Computed values

Formula	Symmetry	Functional	Result	experimental value
Cs2AuI	R-3m	HSE06	calculated smallest valence-to-conduction band separation at the same k-point 3.66 eV; ρ 4.46 g/cm³; decomposition energy (negative if stable) 9 meV/atom	-
AgHg2InTe4	I-42m	HSE06	calculated smallest valence-to-conduction band separation at the same k-point 0.48 eV	-
SrCdSnSe4	Ama2, orthorhombic	HSE06	calculated smallest valence-to-conduction band separation at the same k-point 2.65 eV	-
YB3O6	C2	HSE06	calculated smallest valence-to-conduction band separation at the same k-point 6.90 eV	-
TlNbV2O8	Pc, monoclinic	HSE06	calculated smallest valence-to-conduction band separation at the same k-point 3.52 eV	-
Cs2CdFe(CN)6	Fm-3m, cubic	HSE06	calculated smallest valence-to-conduction band separation at the same k-point 5.97 eV	-
LuZrO3Cl	P4/nmm, tetragonal	HSE06	calculated smallest valence-to-conduction band separation at the same k-point 5.68 eV	-
Li5CaYbBi3	I4mm, tetragonal	r2SCAN	calculated smallest valence-to-conduction band separation at the same k-point 0.20 eV	-
α-cristobalite-type BeF2	-	HSE06	calculated smallest valence-to-conduction band separation at the same k-point 10.68 eV	-
BrCl	Cmcm	HSE06	calculated smallest valence-to-conduction band separation at the same k-point 3.10 eV	-
ordered Na0.5Li0.5OsO3	R32, rhombohedral	r2SCAN	calculated smallest valence-to-conduction band separation at the same k-point 0.98 eV	-
cubic CsSnCl3	-	HSE06	calculated smallest valence-to-conduction band separation at the same k-point 1.14 eV	band gap = 2.83 eV (cubic perovskite, powder, 300 K, UV-visible diffuse reflectance)
WO2F2	Fmm2	HSE06	calculated smallest valence-to-conduction band separation at the same k-point 5.55 eV	-
Ba2SrN3H3	I4mm, tetragonal	HSE06	calculated smallest valence-to-conduction band separation at the same k-point 2.75 eV	-
wurtzite ZnSe	-	HSE06	calculated smallest valence-to-conduction band separation at the same k-point 2.46 eV	band gap = 2.8 eV (wurtzite, 0 K, direct)
YAgTe2	P-421m, tetragonal	HSE06	calculated smallest valence-to-conduction band separation at the same k-point 1.49 eV	-